DFT results

Calculations on Ga2In5As2Sb5 (R3m) (at 1.5 GPa) with DFT-PBEsol yield an average volume per atom of 30.2 Å³ per atom.

Calculations on Zn$_{4}$SnGe$_{4}$As$_{6}$Te (F$\bar{4}$3m) with DFT-r2SCAN yield an average volume per atom of 24.0 Å³ per atom.

With r2SCAN+U, we obtain for SrMgMn(PO$_{4}$)$_{2}$ (P$\bar{1}$) an average volume per atom of 12.1 Å³ per atom.

With DFT-r2SCAN, we obtain for Ti$_{4}$AuZn$_{3}$ (P4/mmm) an average volume per atom of 15.6 Å³ per atom.

With DFT-r2SCAN, we obtain for hcp iridium an average volume per atom of 14.3 Å³ per atom. When Ir (Fm-3m) is measured, the volume is 14.15 Å³/atom (diffraction).

With DFT-r2SCAN, we obtain for Cs4AsI (C2/m) an average volume per atom of 59.0 Å³ per atom.

Calculations on Re3PtS4Te4 (R3m) with DFT-r2SCAN yield an average volume per atom of 23.4 Å³ per atom.

Calculations on MgCd$_{5}$S$_{4}$Se$_{2}$ (Cm) with DFT-HSE06 yield an average volume per atom of 26.2 Å³ per atom.

Calculations on SnGa$_{4}$S$_{7}$ (Pc) ((001) in-plane biaxial strain of -1%) with MACE-MPA-0 (machine-learned potential) yield an average volume per atom of 24.3 Å³ per atom. Measurements on unstrained SnGa4S7 (Pc) find a volume of 22.91 Å³/atom (293 K, diffraction).

With DFT-r2SCAN, we obtain for Pb2SeTe (P-3m1) an average volume per atom of 39.7 Å³ per atom.

With DFT-HSE06, we obtain for SrBiPO$_{6}$ (P312) an average volume per atom of 13.3 Å³ per atom.

Calculations on Y3Sb5O12 (I213) with DFT-r2SCAN yield an average volume per atom of 15.6 Å³ per atom.

Calculations on Th$_{2}$ZrB$_{6}$C$_{3}$ (P6/mmm) with DFT-r2SCAN yield an average volume per atom of 11.4 Å³ per atom.

With DFT-r2SCAN, we obtain for YTc2 (C2/c) an average volume per atom of 18.5 Å³ per atom. Experimentally, YTc2 (P63/mmc) has a volume of 18.43 Å³/atom (diffraction).

With DFT-r2SCAN, we obtain for K$_{2}$NpO$_{4}$(O$_{2}$) (C2/m) an average volume per atom of 18.9 Å³ per atom.

Calculations on palladium dioxide (P$\bar{3}$m1) with r2SCAN+U yield an average volume per atom of 11.8 Å³ per atom.

With DFT-r2SCAN, we obtain for GdLuAl$_{2}$O$_{6}$ (Pmn2$_{1}$) an average volume per atom of 10.2 Å³ per atom.

With DFT-r2SCAN, we obtain for SmDy$_{3}$S$_{6}$ (P2$_{1}$/m) an average volume per atom of 23.4 Å³ per atom.

Calculations on Mg3Hf3Ir3In2Ga (Imm2) with PET-OMAD-S (machine-learned potential) yield an average volume per atom of 17.1 Å³ per atom.

With DFT-r2SCAN, we obtain for Li$_{3}$RhO$_{4}$ (C2/m) an average volume per atom of 8.8 Å³ per atom.

With DFT-HSE06, we obtain for Mg2STe (P3m1) an average volume per atom of 27.8 Å³ per atom.

With DFT-r2SCAN, we obtain for TiCoNiRh (Pmmm) an average volume per atom of 12.5 Å³ per atom.

Calculations on YSc$_{3}$In$_{2}$N$_{6}$ (Amm2) ((001) in-plane biaxial strain of -3.6%) with PET-OMAD-S (machine-learned potential) yield an average volume per atom of 11.8 Å³ per atom.

With r2SCAN+rVV10, we obtain for Ca3BiAs (Pmmn) an average volume per atom of 30.3 Å³ per atom.

Calculations on Sc2O3 (R-3c) (no spin) with r2SCAN+rVV10 yield an average volume per atom of 11.6 Å³ per atom. Experimentally, Sc2O3 (Ia-3) has a volume of 11.80 Å³/atom (diffraction).

Calculations on Fe$_{6}$Ge$_{2}$N (P4/mmm) with DFT-r2SCAN yield an average volume per atom of 11.7 Å³ per atom.

Calculations on Cr$_{4}$OF$_{11}$ (P$\bar{1}$) with r2SCAN+U yield an average volume per atom of 11.4 Å³ per atom.

With PET-OMat-S (machine-learned potential), we obtain for ordered Zr$_{0.5}$Ti$_{0.5}$N (P3m1) an average volume per atom of 10.9 Å³ per atom.

Calculations on HfSnO4 (Cmmm) (at 5 GPa) with TM yield an average volume per atom of 12.1 Å³ per atom.

Calculations on scandium vanadate (C2/m) with r2SCAN+rVV10 yield an average volume per atom of 13.1 Å³ per atom. Experiment gives ScVO4 (I41/amd) a volume of 11.79 Å³/atom (296 K, diffraction).

Calculations on Sc$_{2}$TiPd$_{3}$ (Cmmm) with DFT-PBEsol yield an average volume per atom of 16.8 Å³ per atom.

Calculations on ordered AlOI$_{0.75}$Br$_{0.25}$ (Cm) with BEEF-vdW yield an average volume per atom of 20.5 Å³ per atom.